La3Al9Ge2 [Immm]; DFT-r2SCAN; number of electrons in occupied 5d states per La atom: 2.4; occupied La 5d band centre relative to EF: -2.62 eV; number of electrons in occupied 4f states per La atom: 0.2; occupied La 4f band centre relative to EF: -1.49 eV; number of electrons in occupied 3p states per Al atom: 2.0; occupied Al 3p band centre relative to EF: -3.37 eV
Br5InPb2 [P2_1/c]; r2SCAN+rVV10; B0: 26 GPa
Ag8Ba3 [P-6m2]; r2SCAN+rVV10; E_f: -0.2 eV per atom
ErLi2S4Sb [P2/m]; DFT-HSE06 (remark: 4f levels left out); computed band gap Eg: 2.0 eV
chalcopyrite GaLiTe2 [I-42d], at T = 300 K; r2SCAN+rVV10; frequency below which phonons contribute 50% of κL: 30 cm-1; frequency below which phonons contribute 90% of κL: 69 cm-1
In3Mg2Rh [Pmma]; DFT-r2SCAN; 450 nm reflectance: 62 %; 550 nm reflectance: 65 %; 633 nm reflectance: 64 %; 650 nm reflectance: 64 %
Cu2HgO3 [C2/m]; DFT-PBEsol; computed band gap Eg: 0.0 eV
Mo3N5Ta2 [P-6m2]; DFT-r2SCAN; DOS within ~0.2 eV of EF: 0.423 states/eV per atom
1:2 ordered perovskite Ba3MgO9Ta2; vdW-DF3-opt2; volume: 14 A^3/atom; vs expt.: volume 13.65 Å³/atom (diffraction)
K3InBi2 [Ibam]; r2SCAN+rVV10; c-axis hole mass mh,c: 1.7 m_0; a-axis hole mass mh,a: 3.1 m_0; hole mass along the b-axis: 4.0 m_0
Zn3In2Se6 [R3]; DFT-r2SCAN; E_f: -0.8 eV per atom
NpO4Pa [R-3m]; r2SCAN+U; shortest Pa–O bond length: 2.19 Å; shortest Np–O bond length: 2.45 Å